Computed values

Calculations on Bi$_2$Ba$_3$Na$_3$Sb (space group #189) with r2SCAN+rVV10 yield a formation enthalpy of -1.00 eV per atom.

With r2SCAN+rVV10, we obtain for PbSiN$_2$ (space group #156) (remark: doubtful: the cell is unstable against strain in DFT) an elastic tensor component C$_{11}$ of 278.3 GPa, an elastic tensor component C$_{12}$ of 88.10 GPa, an elastic tensor component C$_{13}$ of 3.86 GPa, an elastic tensor component C$_{33}$ of 48.66 GPa and an elastic tensor component C$_{44}$ of -9.05 GPa.

Calculations on AgNa$_2$I$_4$ (space group #2) with r2SCAN yield an atomic volume of 37.1 A^3/atom.

In the lab, MoSeCl3 (C2/c) shows a volume of 24.53 Å³/atom (293 K, diffraction). Calculations on MoSeCl$_3$ (space group #15) with PBE yield an atomic volume of 28.9 A^3/atom.